Simulation summary

Formula, Symmetry, Case, Functional, Remark, Result, experiment
Sn2GeSi9, Pmm2, "phosphorus atom occupying a silicon lattice site (site 4 of 9), substituted fraction x = 1/36", DFT (r2SCAN), -, lattice constant a 3.986 angstrom; b-axis length 4.011 angstrom; cell parameter along the c axis 16.83 angstrom; average distance from the dopant site to its 4 nearest neighbors 2.369 angstrom; lattice volume change on a per-atom basis -0.539 %, -
CdZnIn4O8, C2/m, -, DFT (r2SCAN), -, lattice constant a 11.01 angstrom; b-axis length 6.450 angstrom; cell parameter along the c axis 6.330 angstrom, -
RhPdGa, I4mm, "cadmium atom occupying a palladium lattice site, substituted fraction x = 1/9", DFT (r2SCAN), -, lattice constant a 2.940 angstrom; cell parameter along the c axis 9.950 angstrom; average distance from the dopant site to its 13 nearest neighbors 2.845 angstrom; lattice volume change on a per-atom basis 1.537 %, -
Ag8CuSn3, P3m1, 1 GPa, r²SCAN+D3(BJ), "doubtful: the k-mesh, or the interpolation on it, may be too coarse", lattice constant a 3.023 angstrom; cell parameter along the c axis 28.24 angstrom, -
Fe2MnGa, Fm-3m, -, PBE+D3, -, lattice constant a 5.641 angstrom, -
AlV4S8, F-43m, -, PBE+D3, -, lattice constant a 9.523 angstrom, a = 9.656 Å (X-ray powder diffraction)
AuIn2, Fm-3m, -, r²SCAN+rVV10, -, lattice constant a 6.526 angstrom, a = 6.519 Å (CaF2 type)
C14 TiCr2, P63/mmc, -, r²SCAN+D3, -, lattice constant a 4.833 angstrom; cell parameter along the c axis 7.744 angstrom, "a = 4.932, c = 7.961 Å (γ2, hexagonal high-temperature form, X-ray diffraction)"
LaH2I, R-3m, -, r²SCAN+D3(BJ), -, lattice constant a 4.103 angstrom; cell parameter along the c axis 34.16 angstrom; theoretical density 5.358 g/cm3; average nearest-neighbour interatomic distance 2.605 angstrom; min. H–1NN distance 2.376 angstrom; longest H bond length in the first coordination shell 2.762 angstrom, -
Cd3Zn4S7, Cm, -, DFT (r2SCAN), -, lattice constant a 13.05 angstrom; b-axis length 3.933 angstrom; cell parameter along the c axis 12.00 angstrom, -
alpha-CdSO4, Pmn21, -, DFT (PBEsol), -, lattice constant a 6.525 angstrom; b-axis length 4.732 angstrom; cell parameter along the c axis 4.766 angstrom, "a = 6.558, b = 4.698, c = 4.719 Å (diffraction, on the paper's own axes)"
BaZnCO3F2, P63/m, -, DFT (r2SCAN), -, lattice constant a 4.852 angstrom; cell parameter along the c axis 9.816 angstrom, "a = 4.852, c = 9.854 Å (diffraction)"
ZrAuCu4, F-43m, "biaxial ε_∥ = -0.8%, (111) plane", DFT (r2SCAN), -, lattice constant a 6.898 angstrom; theoretical density 10.98 g/cm3; average nearest-neighbour interatomic distance 2.566 angstrom; min. Cu–1NN distance 2.420 angstrom; longest Cu bond length in the first coordination shell 2.458 angstrom; ε_⊥ (normal to the (111) plane) 0.645 %, -
Mn2RuGa3, P4/mmm, -, DFT (r2SCAN), -, lattice constant a 3.031 angstrom; cell parameter along the c axis 9.270 angstrom; theoretical density 8.191 g/cm3; average nearest-neighbour interatomic distance 2.624 angstrom; mean Ga–neighbor distance (8 nearest neighbors) 2.643 angstrom, -
La3Pd5Si, C2/m, "Ni substituting for Pd (12-fold site), 1 in 20", DFT (r2SCAN), -, lattice constant a 10.67 angstrom; b-axis length 13.21 angstrom; cell parameter along the c axis 7.473 angstrom; average distance from the dopant site to its 2 nearest neighbors 2.315 angstrom; lattice volume change on a per-atom basis -0.651 %, -
Nb2AsP, Pc, "hafnium atom occupying a niobium lattice site (next to 1 As and 5 P), substituted fraction x = 1/16", DFT (PBEsol), -, lattice constant a 4.792 angstrom; b-axis length 9.568 angstrom; cell parameter along the c axis 6.229 angstrom; average distance from the dopant site to its 6 nearest neighbors 2.603 angstrom; lattice volume change on a per-atom basis 0.756 %, -
PtNi3Si2, P-6m2, 1.5 GPa, DFT (r2SCAN), -, lattice constant a 3.991 angstrom; cell parameter along the c axis 5.133 angstrom; theoretical density 10.02 g/cm3; average nearest-neighbour interatomic distance 2.346 angstrom; min. Pt–1NN distance 2.304 angstrom; longest Pt bond length in the first coordination shell 2.672 angstrom, -
TiS2, P42/mnm, -, DFT (r2SCAN), -, lattice constant a 5.865 angstrom; cell parameter along the c axis 3.423 angstrom; theoretical density 3.158 g/cm3; average nearest-neighbour interatomic distance 2.369 angstrom; min. S–1NN distance 2.369 angstrom; longest S bond length in the first coordination shell 2.509 angstrom, TiS2 (P-3m1): density 3.22 g/cm³ (293 K)
iron(II) chloride (FeCl2), -, "two-dimensional (2D) nanosheet, 2L, parallel, top-layer Cl over bottom-layer Fe", r²SCAN+rVV10, -, lattice constant a 3.496 angstrom; average nearest-neighbour interatomic distance 2.451 angstrom; thickness excluding van der Waals radii 8.650 angstrom; spacing d between monolayer centers in the bilayer 5.868 angstrom, -
Th3P4-type La3Te4, -, -, revPBE, -, lattice constant a 9.764 angstrom, a = 9.621 Å (Th3P4 type)
CsBiGeS4, P21/c, -, AM05, -, lattice constant a 6.620 angstrom; b-axis length 6.885 angstrom; cell parameter along the c axis 19.453 angstrom; interaxial angle β 112.63 °, -
YTiNO2, I212121, "sulfur atom occupying a nitrogen lattice site, substituted fraction x = 1/8", DFT (r2SCAN), -, lattice constant a 5.525 angstrom; b-axis length 5.597 angstrom; cell parameter along the c axis 7.669 angstrom; average distance from the dopant site to its 2 nearest neighbors 2.286 angstrom; lattice volume change on a per-atom basis 3.246 %, -
C6H6In2F2O4, P-1, at 1 GPa, HSE06+D3, -, lattice constant a 5.204 angstrom; b-axis length 5.209 angstrom; cell parameter along the c axis 8.056 angstrom; theoretical density 3.233 g/cm3; average nearest-neighbour interatomic distance 1.226 angstrom, -
CdHg3STe3, Amm2, "biaxial ε_∥ = -0.8%, (001) plane", DFT (r2SCAN), -, lattice constant a 4.488 angstrom; b-axis length 8.997 angstrom; cell parameter along the c axis 12.96 angstrom; theoretical density 7.163 g/cm3; average nearest-neighbour interatomic distance 2.704 angstrom; min. S–1NN distance 2.620 angstrom, -
NdMnGe, P4/nmm, -, DFT (PBEsol), not the ground state, lattice constant a 3.966 angstrom; cell parameter along the c axis 7.255 angstrom; theoretical density 7.909 g/cm3; average nearest-neighbour interatomic distance 2.626 angstrom; mean Mn–neighbor distance (4 nearest neighbors) 2.451 angstrom, a = 4.173 Å
Pb2Cd2SnS5, I4mm, -, hybrid DFT (HSE06), -, lattice constant a 4.098 angstrom; cell parameter along the c axis 28.80 angstrom; theoretical density 6.305 g/cm3; average nearest-neighbour interatomic distance 2.666 angstrom; min. Sn–1NN distance 2.617 angstrom; longest Sn bond length in the first coordination shell 3.561 angstrom, -
BaCaZnS3, Cmcm, -, DFT (r2SCAN), -, lattice constant a 4.080 angstrom; b-axis length 13.66 angstrom; cell parameter along the c axis 10.60 angstrom, -
Al2BP2As, P3m1, -, DFT (r2SCAN), -, lattice constant a 3.713 angstrom; cell parameter along the c axis 9.229 angstrom, -
calcium titanosilicate (CaTiSiO5), C2/c, -, BEEF-vdW, -, lattice constant a 6.665 angstrom; b-axis length 8.785 angstrom; cell parameter along the c axis 7.121 angstrom; interaxial angle β 114.02 °, -
U3H2O10, P-1, "phosphorus atom occupying an oxygen lattice site (site 5 of 5), substituted fraction x = 1/20", DFT (PBEsol), -, lattice constant a 5.686 angstrom; b-axis length 5.989 angstrom; cell parameter along the c axis 7.354 angstrom; ⟨d_NN⟩ at the dopant site 2.522 angstrom; lattice volume change on a per-atom basis 4.907 %, -
MgLa2Y, P4mm, -0.8% biaxial strain in the (001) plane, DFT (r2SCAN), -, lattice constant a 3.749 angstrom; cell parameter along the c axis 9.305 angstrom; theoretical density 4.966 g/cm3; average nearest-neighbour interatomic distance 3.430 angstrom; min. Y–1NN distance 3.297 angstrom; longest Y bond length in the first coordination shell 3.749 angstrom, -
Co2PtCu5, Cmmm, -, DFT (r2SCAN), -, lattice constant a 5.124 angstrom; b-axis length 7.341 angstrom; cell parameter along the c axis 5.131 angstrom, -